Computed values

compound  symmetry  system  method  remark  result  measured
B2NiTi2  No. 127  constrained to the Ti2RuB2 lattice  optB86b-vdW  -  density of electronic states g(E) within roughly 0.2 eV on either side of the Fermi level 0.895 states/eV per atom  -
orthorhombic nickel monosilicide  No. 62  uniaxial ε_[100] = +2%, ε_⊥ = 0  DFT (r2SCAN)  -  density of electronic states g(E) within roughly 0.2 eV on either side of the Fermi level 0.240 states/eV per atom; strain energy per atom 4.513 meV atom⁻¹; stress along the uniaxial loading direction (positive for tension) 6.062 GPa  -
Ta2WGe2  P4/mbm  -  rev-vdW-DF2  -  density of electronic states g(E) within roughly 0.2 eV on either side of the Fermi level 0.549 states/eV per atom  -
MoPt  No. 123  -  vdW-DF2  -  density of electronic states g(E) within roughly 0.2 eV on either side of the Fermi level 1.086 states/eV per atom; average electron speed at the Fermi level 3.898 10⁵ m/s  -
C5Si3Ta2  No. 156  -  hybrid DFT (HSE06)  -  density of electronic states g(E) within roughly 0.2 eV on either side of the Fermi level 0.237 states/eV per atom  -
CrHfIr6  No. 123  -  hybrid DFT (HSE06)  -  density of electronic states g(E) within roughly 0.2 eV on either side of the Fermi level 0.522 states/eV per atom; spin polarisation of the electronic states near the Fermi level 10.14 %; maximum spin magnetic moment on a single atom 2.707 Bohr magnetons  -
La4N3  No. 139  -  optB88-vdW  -  density of electronic states g(E) within roughly 0.2 eV on either side of the Fermi level 0.406 states/eV per atom  -
Ag2CuNiSn4  No. 12  -  SG4  -  density of electronic states g(E) within roughly 0.2 eV on either side of the Fermi level 0.358 states/eV per atom  -
bcc barium  -  -1.5% (001) biaxial strain  mBEEF  -  density of electronic states g(E) within roughly 0.2 eV on either side of the Fermi level 1.307 states/eV per atom; average electron speed at the Fermi level 3.668 10⁵ m/s; strain energy per atom 1.545 meV atom⁻¹; avg. in-plane stress (+ = tension) -0.154 GPa  -
CrAu3  Pm-3m  +2% biaxial strain in the (001) plane  DFT-PBEsol  -  density of electronic states g(E) within roughly 0.2 eV on either side of the Fermi level 0.460 states/eV per atom; average electron speed at the Fermi level 5.042 10⁵ m/s; spin polarisation of the electronic states near the Fermi level 2.72 %; maximum spin magnetic moment on a single atom 3.686 Bohr magnetons; MCA energy (positive for easy-axis anisotropy) -0.080 meV atom⁻¹; uniaxial magnetocrystalline anisotropy constant K_u (positive for easy axis) -0.774 MJ/m³  -
ZrAuGa  C2/m  -  r²SCAN+D3(BJ)-ATM  -  density of electronic states g(E) within roughly 0.2 eV on either side of the Fermi level 0.655 states/eV per atom  -
Ta5Rh2  I4/mmm  -  hybrid DFT (HSE06)  -  density of electronic states g(E) within roughly 0.2 eV on either side of the Fermi level 0.667 states/eV per atom  -
Ru5Si4Ta  No. 123  +1.5% (110) biaxial strain  optB88-vdW  -  density of electronic states g(E) within roughly 0.2 eV on either side of the Fermi level 0.403 states/eV per atom; avg. in-plane stress (+ = tension) 4.102 GPa  -
CoPd5  R32  at 12 GPa  DFT (LDA)  -  density of electronic states g(E) within roughly 0.2 eV on either side of the Fermi level 1.302 states/eV per atom; spin polarisation of the electronic states near the Fermi level -54.54 %; maximum spin magnetic moment on a single atom 2.022 Bohr magnetons  -
Pd4Pt3  Imm2  -  GAM  -  density of electronic states g(E) within roughly 0.2 eV on either side of the Fermi level 1.996 states/eV per atom  -
AuMgY2  No. 123  -  optB88-vdW  -  density of electronic states g(E) within roughly 0.2 eV on either side of the Fermi level 0.811 states/eV per atom; average electron speed at the Fermi level 3.266 10⁵ m/s  -
BiGaInN  No. 6  -  PBEsol+D3(BJ)  -  density of electronic states g(E) within roughly 0.2 eV on either side of the Fermi level 0.215 states/eV per atom  -
AgCuNi2O4  No. 187  -  optB86b-vdW  -  density of electronic states g(E) within roughly 0.2 eV on either side of the Fermi level 0.554 states/eV per atom; spin polarisation of the electronic states near the Fermi level 70.58 %; maximum spin magnetic moment on a single atom 0.699 Bohr magnetons  -
Hf2N2TaTi  No. 38  -  OFR2  -  density of electronic states g(E) within roughly 0.2 eV on either side of the Fermi level 0.403 states/eV per atom  -
VWGe4  C2/m  -2.4% biaxial strain in the (100) plane  SCAN  -  density of electronic states g(E) within roughly 0.2 eV on either side of the Fermi level 0.350 states/eV per atom  -
NiSiTi  No. 186  -  DFT (LDA)  -  density of electronic states g(E) within roughly 0.2 eV on either side of the Fermi level 0.314 states/eV per atom  -
LuPY  No. 129  -  DFT-PBEsol  -  density of electronic states g(E) within roughly 0.2 eV on either side of the Fermi level 0.671 states/eV per atom  -
Ca2In3Pd2 (110) surface  No. 12  film thickness 8.0 Å  r²SCAN+D3(BJ)-ATM  doubtful  density of electronic states g(E) within roughly 0.2 eV on either side of the Fermi level 0.472 states/eV per atom  -
CrPt3  No. 139  -  mBEEF  -  density of electronic states g(E) within roughly 0.2 eV on either side of the Fermi level 1.213 states/eV per atom; spin polarisation of the electronic states near the Fermi level 39.92 %; maximum spin magnetic moment on a single atom 3.063 Bohr magnetons  CrPt3 (Pm-3m): ordered moment = 2.88 μB (for Cr, polarized neutron diffraction)
Ti2PSe2  -  sheet, two layers, turned 180°, Se over P  rVV10  -  density of electronic states g(E) within roughly 0.2 eV on either side of the Fermi level 0.427 states/eV per atom; interlayer binding energy E_b of the two sheets 0.460 J m-2  -
Mg2In  P-62m  on the lattice of Mg2Ge  rSCAN  -  density of electronic states g(E) within roughly 0.2 eV on either side of the Fermi level 0.436 states/eV per atom  -
Co2Ga2Y  No. 139  -  AM05  -  density of electronic states g(E) within roughly 0.2 eV on either side of the Fermi level 0.567 states/eV per atom  -
AlAsN2Zr4  No. 187  constrained to the Ti4AlAsN2 lattice  DFT (LDA)  -  density of electronic states g(E) within roughly 0.2 eV on either side of the Fermi level 0.293 states/eV per atom  -
CaAuAl4Ge2  R-3m  -  r²SCAN-L  -  density of electronic states g(E) within roughly 0.2 eV on either side of the Fermi level 0.167 states/eV per atom  -
CoHf3SSeTi3  No. 174  +1.6% (0001) biaxial strain  DFT (r2SCAN)  -  density of electronic states g(E) within roughly 0.2 eV on either side of the Fermi level 0.556 states/eV per atom; strain energy per atom 6.407 meV atom⁻¹; avg. in-plane stress (+ = tension) 3.536 GPa  -
Sr2N2Cl  C2/c  -  DFT (LDA)  -  density of electronic states g(E) within roughly 0.2 eV on either side of the Fermi level 0.448 states/eV per atom  -
CaInLi2S4  No. 121  constrained to the CaAg2InS4 lattice  BEEF-vdW  -  density of electronic states g(E) within roughly 0.2 eV on either side of the Fermi level 1.007 states/eV per atom  -